Calculated properties

[r2SCAN] trigonal nickel copper antimonide (NiCuSb2) (P-3m1): atomic volume = 18 Å³ per atom [experiment: volume = 18.26 Å³/atom (diffraction)]
[PBEsol] Ba2HfZrAu4Ga4 (Imm2): atomic volume = 22 Å³ per atom